Computed values

r2SCAN gives Sr₃In₈Al₃ in Immm an atomic volume of 26 A^3/atom.
r2SCAN predicts that Cu₃SbS₃ in P2₁2₁2₁ has an electron polaron coupling constant α of 0.662, an electron polaron binding energy of 16 meV, a hole Fröhlich coupling constant of 0.608, a polaron binding energy E_p (holes) of 15 meV, a polaron effective mass m_p* (holes) of 1.2 mₑ and an average energy of the polar longitudinal-optic modes of 24 meV.
rev-vdW-DF2 predicts that COS in R3m (+2% biaxial strain in the (10-10) plane, other dimensions held) has a mean in-plane normal stress in the tension-positive convention of 0.379 GPa.
r2SCAN with spin–orbit coupling predicts that Li₂SnSe₃ in Cc has a Seebeck coefficient α (undoped, direction of maximum σ, T = 900 K) of -463 μV K⁻¹, a zero-doping Seebeck coefficient at 900 K in the second most conductive principal direction of -482 μV K⁻¹ and a S (undoped, third-best conducting axis, 900 K) of -399 μV K⁻¹.
HISS gives N at the S position (NS) (next to 2 Mn and 1 Ni) in MnNiS₄ in Imma (x_N = 12.5%) (remark: not the ground state; doubtful: the result may have an error that comes from the set-up or the analysis) a largest on-site spin moment of 3.254 Bohr magnetons.
r2SCAN+U gives BiFePtO₆ in P3̄1c an averaged Bi self-IFC of 260 N/m, an averaged Fe self-IFC of 237 N/m, an averaged Pt self-IFC of 667 N/m and an averaged O self-IFC of 191 N/m.
PBEsol predicts that chalcopyrite CuBSe₂ has a median optical transition energy of 4.456 eV.
r2SCAN gives La5NiIn2 in Pbam a maximum ρλ over the transport axes of 36.3 ×10⁻¹⁶ Ω m².
PET-OMat-S (machine-learned potential) predicts that TiIr₂Ga in I4/mmm (uniaxial [001] strain of -1%) has an energy difference ΔE with respect to the unstrained lattice of 0.715 meV atom⁻¹ and a uniaxial stress (+ tensile, − compressive) of -1.526 GPa.
r2SCAN+rVV10 predicts that glassy silicon aluminum boron magnesium oxide (Si₀.₃₅Al₀.₂₈B₀.₂Mg₀.₁₇O₁.₅₉) (remark: a learned potential made the glass) has a Cahill-Pohl lower limit to the thermal conductivity at 300 K of 1.2 W/m-K, a high-temperature limit of the Cahill-Pohl minimum thermal conductivity of 1.4 W/m-K, a v_L of 6.26 km/s and a transverse sound speed c_T of 3.57 km/s.
rVV10 predicts that NbSnS₂Se₂ in P6̄m2 (P = 2 GPa) (remark: without LO-TO splitting) has a highest phonon wavenumber at q = 0 (without LO–TO splitting) of 352 1/cm.
r2SCAN predicts that amorphous Y₀.₈Al₀.₂O₁.₅ on a Si substrate (remark: a learned potential made the glass; this method failed its lab check) has a mass density of the insulator of 4.629 g/cm^3 and a relative permittivity of the insulating film at optical frequencies of 3.567.
r2SCAN+rVV10 predicts that ZrRu(110)/ZrSe₂(0001) (remark: this method failed a lab check: work of separation) has a work of separation (WoS) of 1.88 J m⁻².
r2SCAN+rVV10 predicts that Nb₃Te₄(101̄0)/Lu₂WO₆(001) has a shortest nearest-neighbor distance across the interface of 2.04 Å and an interface dipole potential step ΔV of -0.05 eV.
HISS predicts that InGeGaTe3 in Fmm2 has an atomic volume of 28 A^3/atom.
r2SCAN predicts that Ba3Au2In3 in Cmcm has a shortest Au–In bond length of 2.86 Å, a shortest Ba–In bond length of 3.46 Å and a shortest Ba–Au bond length of 3.50 Å.
r2SCAN+rVV10 gives KPrSiSe₄ in P2₁ a phonon contribution to the Helmholtz free energy (T = 50 K) of 29 meV atom⁻¹, a phonon contribution to the Helmholtz free energy (T = 100 K) of 23 meV atom⁻¹, a phonon contribution to the Helmholtz free energy (T = 200 K) of -1 meV atom⁻¹, a phonon contribution to the Helmholtz free energy (T = 298 K) of -36 meV atom⁻¹, a phonon contribution to the Helmholtz free energy (T = 600 K) of -185 meV atom⁻¹ and a phonon contribution to the Helmholtz free energy (T = 1000 K) of -442 meV atom⁻¹.
r2SCAN gives Ca₂RuCu₃Ge₄ in P4̄m2 a Poisson's ratio σ of 0.34, a calculated density of 6.36 g/cm^3, a bulk modulus of 95.5 GPa and a speed of sound (longitudinal) of 4.73 km/s.
r2SCAN predicts that NiPt₃ in P4/mmm has a shortest Ni–Pt bond length of 2.60 Å and a Pt–Pt nearest-neighbor distance of 2.74 Å.
r2SCAN gives Mg2Pd3Zn6 in P-1 a width of the hyperbolic region of 0.00 eV and a mean imaginary part of the interband dielectric function from 800 to 2500 nm of 39.
HSE06 gives interstitial H (Hᵢ) in hexagonal BN a metastable transition level ε(0/1+) measured from the VBM of 3.61 eV, a metastable transition level ε(0/1+) measured down from the CBM of 1.94 eV, a metastable transition level ε(1−/0) measured from the VBM of 2.48 eV and a metastable transition level ε(1−/0) measured down from the CBM of 3.07 eV.
r2SCAN gives BaCuAgSn2 in I-4m2 an imaginary part of the interband dielectric function at 0.5 eV of 21, an imaginary part of the interband dielectric function at 0.75 eV of 11, an imaginary part of the interband dielectric function at 1 eV of 10, an imaginary part of the interband dielectric function at 1.25 eV of 8.6, an imaginary part of the interband dielectric function at 1.5 eV of 9.1 and an imaginary part of the interband dielectric function at 2 eV of 13.
r2SCAN gives Ni₆IrZn₅ in Immm a Re ε_r at 633 nm wavelength of -13 and an imaginary part of the dielectric constant at a wavelength of 633 nm of 21.
DD-r2SCANH predicts that bromellite (BeO) (uniaxial [112̄0] strain of +1%) has a computed band gap E_g of 11.4 eV. Experimentally, unstrained BeO (wurtzite, P63mc) has a band gap of 10.6 eV.
r2SCAN+rVV10 predicts that Rb₃InP₂ in P1̄ has a m_h* (16° from a) of 0.62 mₑ and a hole mass m_h at 10 degrees from [110] of 5.8 mₑ.
r2SCAN predicts that hexagonal LiZnSb in P6₃mc (temp. 300 K) has an ω at 50% κ_ph accumulation (100 nm grains) of 51 1/cm and an ω at 90% κ_ph accumulation (100 nm grains) of 114 1/cm.
r2SCAN+rVV10 predicts that Li(110)/VIr₃(100), coincidence cell 4 has a work of separation (WoS) of 3.38 J m⁻², a shortest nearest-neighbor distance across the interface of 2.58 Å and a contact potential difference Φ(film) − Φ(substrate) of -1.96 eV.
PET-OMAD-S (machine-learned potential) predicts that YInGaAlAs₄ in Pm (remark: without LO-TO splitting) has a highest phonon wavenumber at q = 0 (without LO–TO splitting) of 343 1/cm.
r2SCAN gives CsPO₂F₂ in Pnma a root-mean-square displacement of Cs along one axis at 0 K of 0.051 Å, a root-mean-square displacement of P along one axis at 0 K of 0.058 Å, a root-mean-square displacement of O along one axis at 0 K of 0.082 Å and a root-mean-square displacement of F along one axis at 0 K of 0.093 Å.
r2SCAN gives Ta₂Ni₃Zn in P6₃/mmc an atomic volume of 13 A^3/atom.
r2SCAN+rVV10 predicts that Rb₃SeI in Pnma has an atomic volume of 44 A^3/atom.
r2SCAN+rVV10 gives C₁₀H₈Br₂Fe in P2₁ a splitting of the top two valence bands of 0.00 eV.